Simulation summary

- MnNiRuAl (F-43m): r²SCAN log moment slope with log volume 0.50, hydrostatic bulk modulus 190 GPa
- Ca$_4$PtAu (P4/mmm, #123): r²SCAN volume 29.4 Å³/atom
- LiAgGeF$_6$ (P$\bar{3}$1c, #163): r²SCAN electron density of states mass 0.59 m_e, effective density of conduction states at 300 K 1.1e+19 per cm³, distance to the next conduction band 1.31 eV, hole mass 5.5 m_e, hole density of states mass 19 m_e, effective density of valence states at 300 K 2.1e+21 per cm³
- Cu$_2$ZnSiTe$_2$S$_2$ (Fmm2, #42): r²SCAN rms displacement at 298 K (Cu, a) 0.130 Å, rms displacement at 298 K (Cu, b) 0.121 Å, rms displacement at 298 K (Cu, c) 0.126 Å, rms displacement at 298 K (Zn, a) 0.140 Å, rms displacement at 298 K (Zn, b) 0.108 Å, rms displacement at 298 K (Zn, c) 0.120 Å
- CoPdSb2 (P-3m1), (10-11) surface, ending in half a plane of Co over Sb: r²SCAN surface energy 1.00 J/m2
- Ga$_4$ON$_3$ (P$\bar{4}$3m, #215): r²SCAN magnetic moment 0.00 μB/atom
- HfNbTi$_2$N$_2$ (Pm, #6): r²SCAN formation energy -1.31 eV/atom
- Cd2As3I (C2/c): r2SCAN+rVV10 volume 26.6 Å³/atom [measured: volume = 26.35 Å³/atom (diffraction)]
- rhombohedral ZnMnTi2O6 (#146): r2SCAN+U volume 10.6 Å³/atom
- Hf$_4$AlSi$_4$ (C2/m, #12): r²SCAN field gradient Vzz (Al) 1.83 ×10²¹ V/m², field gradient's asymmetry (Al) 0.53, quadrupole coupling size (Al) 6.50 MHz, highest NQR line (Al) 1.86 MHz
- Zr2Ni4GaSb (P-3m1), +2% uniaxial strain along [1-100]: MACE-MPA-0 (machine-learned potential) energy relative to the unstrained cell 3.399 meV/atom, uniaxial stress, positive in tension 3.507 GPa
- C54 TiSi2 (Fddd): r²SCAN rms displacement along one axis at 0 K (Ti) 0.037 Å, rms displacement along one axis at 0 K (Si) 0.049 Å